Simulation summary

Calculations on trigonal Br2CdGa2Ge2Te2 in P-3m1 with HSE06 with spin-orbit coupling yield a band gap with spin-orbit coupling in HSE06 of 1.31 eV, a spin splitting at the valence edge in HSE06 of 0.000 meV, a Rashba coefficient of the valence edge in HSE06 of 0.00 eV Å, a spin splitting at the conduction edge in HSE06 of 0.000 meV, a Rashba coefficient of the conduction edge in HSE06 of 0.00 eV Å and a valley splitting of the valence edge in HSE06 of 0.000 meV. With r²SCAN, we obtain for Th3Ir4Si4 in Immm a density of 12.47 g/cm³, a cohesive energy of 7.06 eV/atom and a states at Fermi level of 0.631 per eV per atom. Calculations on rutile tin dioxide (+3% isotropic strain within the (001) plane) with PW91+SOC yield a calculated band gap of 0.73 eV. In the lab, unstrained SnO2 (rutile, P42/mnm) shows a band gap of 3.7 eV (0 K). With r²SCAN+rVV10, we obtain for NaGeBrF2 in P21/m a Fröhlich coupling α of the electrons of 4.96, a binding of the electrons' large polaron of 153.2 meV, a Fröhlich coupling α of the holes of 5.48, a binding of the holes' large polaron of 169.4 meV, a mean energy of the longitudinal polar phonons of 28 meV and a static permittivity behind the polarons of 10.2. Calculations on NaYGeO4 in Pnma with HSE06 yield a calculated band gap of 5.54 eV. With linear response in PBEsol, we obtain for CsCl-type HgLi in Pm-3m an electron-phonon coupling λ of 0.55. Calculations on Hf2Si in I4/mcm with PBEsol yield a formation energy of -0.80 eV/atom. Measurements on Hf2Si (I4/mcm) find a formation enthalpy of -190 kJ/mol, or -0.65 eV/atom (298 K). Calculations on orthorhombic iron disulfide (uniaxially strained by +1.5% along [001]) with PET-OMAD-S+D3(BJ) (machine-learned potential) yield a volume of 12.8 Å³/atom. Measurements on unstrained FeS2 (Pnnm) find a volume of 13.61 Å³/atom (diffraction). With r²SCAN+rVV10, we obtain for Sr3As8P6 in P21/c a magnetic moment of 0.00 μB/atom. With r²SCAN, we obtain for tetragonal GdGeRh2Si in I4mm a volume of 17.0 Å³/atom. With a learned potential, quasi-harmonic to first order, on a structure that the potential relaxed and DFT didn't, we obtain for Ca4NiO6 in R-3c a mean linear thermal expansion at 300 K by a learned potential of 11.6 10⁻⁶/K, a mean linear thermal expansion from 300 to 1000 K by a learned potential of 13.3 10⁻⁶/K, a mean Grüneisen parameter at 300 K by a learned potential of 1.53, a thermal pressure coefficient at 300 K by a learned potential of 4.16 MPa/K, a thermal expansion along a at 300 K by a learned potential of 12.8 10⁻⁶/K and a thermal expansion along b at 300 K by a learned potential of 12.8 10⁻⁶/K. With PBE, we obtain for a Pb_In center in rhombohedral Al3GaInN5 in R3m (1/4 substitution) (remark: doubtful: the moment doesn't fit the electron count, so bands are partly filled on this k-mesh) a calculated widest gap near the Fermi level of 0.500 eV and a calculated gap between filled and empty levels of 0.000 eV. With PBEsol, we obtain for maldonite (Au2Bi) a density of 15.98 g/cm³, a mean distance to the nearest neighbour of 2.970 Å, a lattice constant a of 7.943 Å and a mean distance from the Bi site to its 16 nearest neighbours of 3.330 Å. Experiment gives it a density of 15.891 g/cm³ (maldonite (Cu2Mg type), 298 K, X-ray diffraction) and a = 7.97 Å (maldonite, C15 type). With PBEsol, we obtain for YCu in Pm-3m a density of states within about 0.2 eV of the Fermi level of 0.568 states/eV per atom, a mean Fermi velocity of 5.974 10⁵ m/s, a shear modulus (Hill average) of 37.94 GPa, a Young's modulus (Hill average) of 97.81 GPa, an elastic constant C11 of 123.6 GPa and an elastic constant C12 of 54.20 GPa. In experiments on YCu (Pm-3m), the C11 is 116 GPa and the C12 is 48.4 GPa (300 K, experiment quoted from Morris et al. 2004). Calculations on hexagonal MoP4Si2 in P63/mmc (gap: G0W0, wavelength: 808, thickness: 500) with an independent-particle absorption spectrum (r²SCAN, shifted to G0W0's gap) yield a calculated height of the onset of absorption above the band gap of 0.02 eV, a refractive index at 808 nm of 3.62 and a birefringence at 808 nm of 0.402. With vdW-DF2, we obtain for rhombohedral N2VZr in R-3m a density of states within about 0.2 eV of the Fermi level of 0.519 states/eV per atom and a mean Fermi velocity of 4.027 10⁵ m/s. Calculations on TaNbMo2 in P4/mmm with rev-vdW-DF2 yield a formation energy of -0.16 eV/atom. Calculations on rhombohedral AlBN4Sc2 in R3m with PBE yield a formation energy of -0.82 eV/atom. Calculations on Fe2RuIr in I4/mmm with r²SCAN yield a density of 12.74 g/cm³, an energy above competing phases of 42 meV/atom, a cohesive energy of 5.78 eV/atom and a states at Fermi level of 0.47 per eV per atom. Calculations on monoclinic ClFO2Sb2 in Cm with HSE06+D3 yield a volume of 19.5 Å³/atom. With r²SCAN, we obtain for monoclinic cobalt metaborate in C2/c a density of 4.38 g/cm³, an energy above competing phases of 49 meV/atom and a cohesive energy of 6.21 eV/atom. Calculations on NbOCl3·H2O in P21/m with PBE0 yield a calculated least direct gap of 5.24 eV and a density of 2.29 g/cm³. With r²SCAN, we obtain for monoclinic PdS6Ta2 in C2/m a volume of 18.9 Å³/atom. In experiments on it, the volume is 19.25 Å³/atom (diffraction). Calculations on tetragonal O2RhSc2 in I4/mmm with PBEsol yield a density of 5.35 g/cm³ and a states at Fermi level of 0.59 per eV per atom. Calculations on a Vac_Cu^{0} center (site 2 of 2) in tetragonal Cu2MgSnTe4 in I-4 (calculated in a cell of 32 atoms) with PBE yield a mean outward shift of the defect site's first shell of neighbours of -0.118 Å and a largest shift of a host atom of 0.128 Å. Calculations on triclinic cesium manganate in P-1 with r²SCAN+U (remark: the magnetic order is undecided) yield a magnetic moment of 0.14 μB/atom. With r²SCAN, we obtain for a (118)-oriented tetragonal Al3AuIr5Zr surface in I4/mmm a surface energy of 2.24 J/m2. Calculations on cubic CdPb3 in Pm-3m with r²SCAN yield a calculated band gap of 0.00 eV. With r²SCAN, we obtain for orthorhombic Br2Cs2I4PbSn in Pmmm a hole mass (harmonic mean over directions) of 0.070 m_e. With r²SCAN+U, we obtain for Cu2NiO3 in C2/m a density of 6.64 g/cm³. With a symmetry test for polarity (on r²SCAN's structure), we obtain for orthorhombic yttrium fluoride in Cmcm an ideal switching field of 0.0 MV/cm. Calculations on trigonal CdO2Zn in P3m1 (+1.5% (0001) biaxial strain, out-of-plane dimension fixed) with PBE yield a mean distance to the nearest neighbour of 2.067 Å, a shortest distance from O to its first shell of neighbours of 1.984 Å and a longest distance from O to its first shell of neighbours of 2.256 Å.